First-principles data

B3N2As [I-4m2]
functional: PBEsol
remark: without LO-TO splitting
highest zone-center phonon: 991 cm⁻¹

cesium zirconium iodide Cs3Zr2I9 [P63/mmc]
functional: r2SCAN+rVV10
remark: without LO-TO splitting
highest zone-center phonon: 226 cm⁻¹

NiHfN2 [I41/amd]
functional: PET-OMat-S (machine-learned potential)
remark: not the ground state; without LO-TO splitting
highest zone-center phonon: 530 cm⁻¹

silver gallium tin sulfide AgGaSnS4 [I-4]
functional: r2SCAN+rVV10
remark: without LO-TO splitting
highest zone-center phonon: 358 cm⁻¹

cesium vanadium oxide Cs3VO4 [Imm2]
functional: PET-MAD-S 1.6+D3(BJ) (machine-learned potential)
remark: without LO-TO splitting
highest zone-center phonon: 840 cm⁻¹

barium strontium zirconium oxide BaSr3Zr4O12 [P-42m]
functional: rigid-ion Morse (force field)
remark: without LO-TO splitting
highest zone-center phonon: 945 cm⁻¹

barium calcium tin oxide BaCaSnO4 [Cmcm]
functional: HSE06
remark: without LO-TO splitting
highest zone-center phonon: 785 cm⁻¹

GeO2 [I-4m2]
functional: PBEsol
remark: without LO-TO splitting
highest zone-center phonon: 913 cm⁻¹
experimental value: GeO2 (rutile-type, P42/mnm): highest zone-centre phonon 873 cm⁻¹ (300 K, micro-Raman spectroscopy)

Sc4S [R-3m]
functional: LDA
remark: without LO-TO splitting
highest zone-center phonon: 378 cm⁻¹

Rb2Li4PSb [Pmm2], in the Cs2Li4PSb lattice
functional: PBEsol+D4
remark: without LO-TO splitting
highest zone-center phonon: 439 cm⁻¹

Ga4S4TeSe [Imm2]
functional: PBEsol
remark: without LO-TO splitting
highest zone-center phonon: 380 cm⁻¹

HfPd6Zn intermetallic [P4/mmm], +1.5% equibiaxial strain in (001), other strain components zero
functional: SevenNet-0 (machine-learned potential)
remark: without LO-TO splitting
highest zone-center phonon: 162 cm⁻¹

VSb2 [I4/mcm]
functional: HSE06
remark: without LO-TO splitting
highest zone-center phonon: 263 cm⁻¹

lanthanum indium selenide LaInSe3 [P21/m]
functional: PET-OMAD-S (machine-learned potential)
remark: without LO-TO splitting
highest zone-center phonon: 178 cm⁻¹

hafnium zirconium carbide HfZr3C4 [Pm-3m]
functional: r²SCAN
remark: without LO-TO splitting
highest zone-center phonon: 559 cm⁻¹

Ti3CuRh2 intermetallic [P4/mmm]
functional: PET-OMat-S (machine-learned potential)
remark: without LO-TO splitting
highest zone-center phonon: 235 cm⁻¹